DFT results

CaMg2Al20 (#129), pH: 7
functional: a Pourbaix diagram (r²SCAN, with tabulated energies of ions and oxides)
aqueous decomposition free energy ΔG_pbx at 0 V and pH 7: 4.54 eV atom⁻¹
proportion of atoms other than O and H forming aqueous or gaseous species at 0 V and pH 7: 13 %

Sr2Mg14Cd3 (#166), pH: 7
functional: a Pourbaix diagram (r²SCAN, with tabulated energies of ions and oxides)
aqueous decomposition free energy ΔG_pbx at 0 V and pH 7: 3.61 eV atom⁻¹
proportion of atoms other than O and H forming aqueous or gaseous species at 0 V and pH 7: 100 %
volume of oxygen-bearing solid decomposition products relative to the original volume at 0 V and pH 7: 0.0